First-principles data

At the PET-OMat-S (machine-learned potential) level, CrC in Fm-3m (+1.6% biaxial strain in the (110) plane, other dimensions held) shows a lowest ω_opt(Γ) (< 0 if imaginary) of 352.6 cm⁻¹.

At the SevenNet-0 (machine-learned potential) level, LaBaBS₄ in C2/m shows a lowest ω_opt(Γ) (< 0 if imaginary) of 51.99 cm⁻¹.

According to DFT-PBEsol, ordered Sc₀.₆₂₅Al₀.₃₇₅N in R-3m has a lowest ω_opt(Γ) (< 0 if imaginary) of 86.53 cm⁻¹, a mean clamped-ion dielectric constant of 9.065, an orientation-averaged phonon thermal conductivity at 300 K of 20.99 W/m-K, a lattice thermal conductivity κ⊥ (normal to c) at 300 K of 21.39 W/m-K, a lattice contribution to the c-axis thermal conductivity at 300 K of 20.18 W/m-K and a direction-averaged lattice contribution to the thermal conductivity at 300 K with every element isotopically pure of 20.99 W/m-K.

At the rev-vdW-DF2 level, N in P6₃/mmc (+1.5% uniaxial strain along [11-20]) shows a lowest ω_opt(Γ) (< 0 if imaginary) of -49.73 cm⁻¹.

At the MACE-MPA-0 (machine-learned potential) level, In4Al2P3Sb3 in P3m1 shows a lowest ω_opt(Γ) (< 0 if imaginary) of 25.84 cm⁻¹.

At the MACE-MPA-0 (machine-learned potential) level, Cu2CdHfSe2Te2 in Fmm2 shows a lowest ω_opt(Γ) (< 0 if imaginary) of 38.69 cm⁻¹.

At the DFT-PBEsol level, SnAgNaMgS₄ in I-4 shows a lowest ω_opt(Γ) (< 0 if imaginary) of 47.91 cm⁻¹, a mean clamped-ion dielectric constant of 5.644 and a directionally averaged long-wavelength refractive index of 2.376.

At the DFT-r2SCAN level, wurtzite CdSe in P63mc (+0.5% biaxial strain in the (10-10) plane) shows a lowest ω_opt(Γ) (< 0 if imaginary) of 34.27 cm⁻¹, an orientation-averaged phonon thermal conductivity at 300 K of 7.908 W/m-K, a lattice thermal conductivity κ⊥ (normal to c) at 300 K of 7.774 W/m-K, a lattice contribution to the c-axis thermal conductivity at 300 K of 8.178 W/m-K and a direction-averaged lattice contribution to the thermal conductivity at 300 K with every element isotopically pure of 8.082 W/m-K. Experiment gives CdSe (hexagonal, P63mc) a thermal conductivity of 6.9 W/(m K) (single crystal, along c, undoped). Experiment gives unstrained CdSe (P63mc) a thermal conductivity of 9 W/(m K) (295 K). Experiment gives unstrained CdSe (hexagonal, point group 6mm, P63mc) a thermal conductivity of 6.2 W/(m K) (single crystal, in the basal plane, 293 K).

At the DFT-r2SCAN level, Zn₅Mg₂Se₇ in R3m shows a lowest ω_opt(Γ) (< 0 if imaginary) of 26.46 cm⁻¹, an orientation-averaged phonon thermal conductivity at 300 K of 11.37 W/m-K, a lattice thermal conductivity κ⊥ (normal to c) at 300 K of 12.72 W/m-K, a lattice contribution to the c-axis thermal conductivity at 300 K of 8.665 W/m-K and a direction-averaged lattice contribution to the thermal conductivity at 300 K with every element isotopically pure of 12.02 W/m-K.

At the DFT-PBEsol level, Pt3In in I4/mmm shows a lowest ω_opt(Γ) (< 0 if imaginary) of 77.71 cm⁻¹.

At the SevenNet-0 (machine-learned potential) level, Hf₃ScN₂S₂ in P3m1 shows a lowest ω_opt(Γ) (< 0 if imaginary) of 47.11 cm⁻¹.

At the N12 level, AuLaO₂ in R-3m (+1% biaxial strain in the (0001) plane) shows a lowest ω_opt(Γ) (< 0 if imaginary) of 82.87 cm⁻¹.

According to DFT-r2SCAN, AcK₂SbSe₄ in P2/m has a lowest ω_opt(Γ) (< 0 if imaginary) of -72.34 cm⁻¹, a mean clamped-ion dielectric constant of 6.402 and a directionally averaged long-wavelength refractive index of 2.530.

According to DFT-r2SCAN, La₄Ba₂SO₇ in R3m (+4.5% biaxial strain in the (0001) plane) has a lowest ω_opt(Γ) (< 0 if imaginary) of 52.93 cm⁻¹.

According to DFT-r2SCAN, Y3Sc5O4 in C2 has a lowest ω_opt(Γ) (< 0 if imaginary) of 68.06 cm⁻¹.

At the vdW-DF-C09 level, AlAu₂Pt in I-4m2 shows a lowest ω_opt(Γ) (< 0 if imaginary) of 62.24 cm⁻¹.